Within r2SCAN-L, ordered W₀.₈Mo₀.₂C (#187) is found to have a volume of 10.5 Å³/atom.

Within r²SCAN, Zn₅RuZr₆ (#65) is found to have a volume of 18.2 Å³/atom.

Within PET-OMat-S (machine-learned potential), rock-salt AlN ((001) plane strained biaxially by +1.2%) is found to have a volume of 8.5 Å³/atom. Measurements on unstrained AlN (P63mc) find a volume of 10.43 Å³/atom (diffraction).

Sr₃BaAsSe₂I (#6) was studied in PET-OMat-S+D3(BJ) (machine-learned potential), where its volume equals 33.6 Å³/atom.